DFT results

LiBC [P6_3/mmc], at 600 K / r2SCAN / phonon thermal conductivity 51 W/m-K / isotopically pure lattice thermal conductivity 55 W/m-K / κ_L at 100 nm grain size 40 W/m-K / lattice thermal diffusivity 12 mm²/s / C_V/V 4.42 MJ/(m³ K) / heat-capacity-weighted anharmonic linewidth-to-frequency ratio in percent 2.0
Sn2Mn8B3 [Pmmn] / r2SCAN / electron occupation of the 2p subshell per boron atom 2.8 / normalized first moment of the occupied B 2p projected density of states about E_F -4.41 eV
HgSn4Se5 [I4/mmm] / r2SCAN / N(E) within ~0.2 eV of E_F 0.228 states/eV per atom
Ag3VSe4 [Pmn21] / HSE06 / calculated minimum direct band gap 1.28 eV / calculated fundamental gap including spin–orbit effects 1.02 eV
Sr2PdPt4Sb3 [P-4m2] / r2SCAN / ΔE_f -0.79 eV per atom
Al2Ga3Ca2 [C2/m] / r2SCAN / elastic constant C11 90.0 GPa / elastic constant C12 39.2 GPa / elastic constant C13 27.2 GPa / elastic constant C22 111 GPa / elastic constant C23 28.4 GPa / elastic constant C33 103 GPa
δ-SnAu, dilute Ba dopant / r2SCAN (remark: it replaces Sn) / ΔH_soln (at solute saturation) 1.68 eV / solute-induced volume change 19.7 Å³ per solute atom
4H-SiC, Cl-P pair (Cl_C–P_C) / HSE06 / total magnetization for charge state q = +3 1 Bohr magnetons / total magnetization for charge state q = +2 0 Bohr magnetons / total magnetization for charge state q = +1 1 Bohr magnetons / total magnetization for charge state q = 0 0 Bohr magnetons / total magnetization for charge state q = -1 1 Bohr magnetons
Ba3Mg4La [P4/mmm], (110) surface, 8.8 Å film / r2SCAN / calculated energy gap 0.00 eV
Fe2Sr3O5Br2 [I4/mmm] / r2SCAN+U+rVV10 / monolayer thickness between outermost atomic centers 10.25 Å / single-layer strain on separation from the parent crystal -0.3 % / center-to-center distance between adjacent layers in the bulk 12.67 Å / shortest interlayer contact 3.78 Å
Sn2CoLa6 [Fm-3m] / r2SCAN / average net Bader charge per La atom 0.90 e / average net Bader charge per Co atom -1.51 e / average net Bader charge per Sn atom -1.94 e
interface between crystalline Hf3Ti and amorphous HfO2, with 4.5 interfacial O atoms per nm² / r2SCAN (remark: a learned potential made the glass) / electrode work function (WF) after interface cleavage 3.944 eV / work of adhesion W_ad for rigid separation 3.718 J m⁻²
Ga3BNAs3 [Pmm2] / PET-OMat-S (machine-learned potential) / G_H 53.84 GPa / VRH Young's modulus 134.5 GPa / polycrystalline Poisson's ratio ν (Hill average) 0.249 / hardness (Vickers, empirical estimate) 8.130 GPa / isotropic aggregate V_P 5.489 km s⁻¹ / polycrystalline transverse sound velocity 3.172 km s⁻¹
Hg3Ta [Pm-3m], substitutional Pb impurity at the Hg site (Pb_Hg), 8.33% Pb / r2SCAN / cell length a 4.328 Å / mean distance between the dopant and its 12 nearest neighbours 3.090 Å / relative change in volume per atom 1.584 %
Cu3P2O8 [R3] / HSEsol (remark: not the ground state) / calculated HOMO-LUMO energy gap ΔE_HL 3.234 eV / maximum local spin moment 0.770 Bohr magnetons; vs experiment: Cu3P2O8 (P-1): ordered moment 0.68 μB (for Cu)
Pt2IrMg8 [C2/m] / r2SCAN / real part of the dielectric constant at a wavelength of 633 nm -11 / ε_2 at 633 nm 13
Pnma TiB(101) on Pnma BaI2(001) / r2SCAN+rVV10 with HSE06 band edges (remark: this method failed a lab check: a barrier's change between two metals on one substrate) / Φ_Bn 0.48 eV / Φ_Bp 3.41 eV
Ca2Pt4P3 [I-4m2], (101) surface, ending in half a plane of Ca over Pt, Ca and P and, on the other side, ending in half a plane of Ca over Pt / r2SCAN / surface energy γ̄ (mean of top and bottom surfaces) 1.26 J m⁻² / mean tensile surface stress averaged over in-plane directions 0.8 N/m
C40H16Br2N8O2 [C2] / r2SCAN+rVV10 / E above hull 369 meV/atom / energy of cohesion 5.65 eV per atom / ρ 1.64 g/cc
Ga3Ru [P4_2/mnm] / r2SCAN / average net Bader charge per Ru atom -0.94 e / average net Bader charge per Ga atom 0.31 e
Ba3As2O6 [P-1] / r2SCAN shifted to the HSE06 gap / n (λ = 589 nm, E at 30° to c) 1.90 / refractive index at 589 nm in a direction 15° from the b axis 1.93 / refractive index at 589 nm nearly parallel to a* 1.94
Al2RhSc [Pnma] / r2SCAN / density of states at the Fermi level 0.33 per eV per atom
Fe2KRbS4 [C2] / r2SCAN+rVV10 / CBM effective mass 4.70 mₑ
Li5ReO6 [C2/m], S on O's site, site 4i at 0.27 0 0.73 / r2SCAN with HSE06 band edges (remark: further charges may be stable) / zero-phonon line for hole capture in charge state 0 1.85 eV / relaxation energy E_rel (hole capture, initial charge 0) 1.11 eV / mean energy of the phonons coupled to hole capture by a centre of charge 0 51 meV / lower-bound Huang-Rhys factor for capture of a hole by the defect with charge 0 21.9 / classical nonradiative hole-trapping barrier (defect charge 0 before capture) 0.12 eV / emission maximum assuming radiative hole capture by a center of charge 0 0.74 eV